Calculated properties

formula	space group	system	functional	remark	result	experimental value
magnesite (MgCO$_{3}$)	-	-	LDA	-	elastic constant C33 164 GPa; elastic constant C44 62.5 GPa; elastic constant C66 98.3 GPa	C33 = 156 GPa (magnesite, 298 K), C44 = 54.8 GPa (magnesite, 298 K), C66 = 93 GPa (Brillouin scattering)
Sc$_{4}$CuC$_{2}$Sb	P$\bar{6}$m2, no. 187	-	r²SCAN	-	permittivity at 633 nm (ε1) 4.8; permittivity at 633 nm (ε2) 15	-
Hf$_{3}$NiO	Cmcm, no. 63	-	PET-OMAD-S (machine-learned potential)	without LO-TO splitting	highest zone-center phonon frequency 441 cm⁻¹	-
BaAuScTe$_{3}$	Pnma, no. 62	-	r²SCAN+rVV10	-	energy above hull 13 meV/atom; cohesive energy 4.29 eV/atom; density 6.95 g/cm³; formation energy with spin-orbit coupling -1.315 eV/atom	-
Fr$_{5}$ClF$_{4}$	C2/m, no. 12	-	r²SCAN+rVV10	-	nearest neighbours (Fr–F) 3.00 Å; nearest neighbours (Fr–Cl) 3.36 Å	-
filled skutterudite CeFe₄As₁₂	-	-	r²SCAN	-	states at the Fermi level per eV per atom of its element (Ce 5d) 0.006; states at the Fermi level per eV per atom of its element (Ce 4f) 0.96; states at the Fermi level per eV per atom of its element (Fe 3d) 0.035; states at the Fermi level per eV per atom of its element (As 4s) 0.001; states at the Fermi level per eV per atom of its element (As 4p) 0.007	-
Yb4Mg4Fe3H22	P-43m	-	r²SCAN with spin–orbit coupling	The undoped crystal's own electrons and holes change the coefficient by 10 μV/K or more up to 10²¹ per cm³ at 300 K, up to 10²¹ at 600 K and up to 10²¹ at 900 K, and the second set's often at heavier doping and lower temperature too. Those values, of which some even have their sign reversed, hang on the gap, and on giving electrons and holes the same relaxation time. r2SCAN can close a real gap. HSE06 gives these bands a gap of 1.35 eV; The holes are so heavy that they may hop rather than move in bands, which the calculation assumes	undoped Seebeck coefficient with scattering by density of states (300 K) -82 μV/K; undoped Seebeck coefficient with scattering by density of states (600 K) -77 μV/K; undoped Seebeck coefficient with scattering by density of states (900 K) -86 μV/K	-
PtN$_{2}$S$_{2}$	C2/m, no. 12	substitutional O on the N site ($\mathrm{O_{N}}$)	HSE	-	transition level above valence band (+1/0) 0.39 eV; transition level below conduction band (+1/0) 2.28 eV	-
BaMo$_{3}$Te$_{3}$	P6$_{3}$/m, no. 176	-	r²SCAN+rVV10	-	calculated band gap 0.00 eV	-
MgPt$_{2}$P	Pnma, no. 62	-	r²SCAN	-	calculated band gap with spin-orbit coupling 0.00 eV	-
Rb$_{4}$Re$_{2}$O$_{9}$	P1, no. 1	gap: G0W0, wavelength: 470, thickness: 500	r²SCAN	-	calculated Kane energy of the transition across the least direct gap 0.01 eV	-
Fd-3m ZnAl2S4(111) on P-3m1 HfS2(0001)	-	-	r²SCAN+rVV10 with HSE06 band edges	-	valence offset (film less substrate) 0.94 eV; conduction offset (film less substrate) 2.50 eV	-
MoAu$_{3}$	I4/mmm, no. 139	-	PET-OMat-S (machine-learned potential)	-	volume 17.3 Å³ per atom	-
EuMg$_{2}$Cu$_{9}$	P6$_{3}$/mmc, no. 194	-	r²SCAN	metallic, and in good metals electrons carry most of the heat	bulk over shear modulus 2.28; longitudinal sound speed 4.71 km/s; transverse sound speed 2.48 km/s; mean sound speed 2.77 km/s; Debye temperature 338 K; minimum lattice thermal conductivity 0.90 W/(m K)	-
Zr$_{2}$AlN MAX phase	-	-	r²SCAN	-	density 5.65 g/cm³; energy above competing phases 57 meV/atom; cohesive energy 6.14 eV/atom; states at Fermi level 0.37 per eV per atom	-
NaSrSb	P$\bar{6}$2m, no. 189	-	r²SCAN+rVV10	-	mean electron effective mass 0.29 electron masses	-